Computed values

Compound  Space group  Case  measured  Functional  Theoretical band gap [eV]
CoPt  P4/nmm  (110) surface, 7.6 Å film  bulk CoPt (phase not stated): band gap = 0 eV (metallic, no gap)  PBEsol+DMFT  0.00
trigonal Cr4Si3  P-31m, No. 162  -  -  DFT-r2SCAN  0.00
tetragonal AuCuIn4  P4/mmm, No. 123  -  -  PBEsol+D3  0.00
rhombohedral MgCdSTe  R3m, No. 160  +2% (0001) biaxial strain  -  DFT-HSE06  1.70
tetragonal NaCu2AsS4  I-42m, No. 121  -  -  DFT-r2SCAN  1.03
monoclinic LiIn2NpCl6  C2/m, No. 12  -  -  DFT-HSE06  2.89
tetragonal copper monoxide (CuO)  P42/m, No. 84  -  -  DFT-HSE06  2.66
orthorhombic MoW2Al6  C222, No. 21  -  -  DFT-HSE06  0.00
Ti3Ga2O  P4132  -  -  DFT-r2SCAN  0.00
InGa3N4  I-42m  -  In0.25Ga0.75N (alloy, wurtzite, P63mc): band gap = 2.71 eV (film, spectroscopic ellipsometry)  DFT-r2SCAN  1.37
orthorhombic AgPdInO4  Imma, No. 74  -  -  DFT-HSE06  1.33
monoclinic K2CuGa3Se6  C2/c, No. 15  -  -  B3LYP  2.36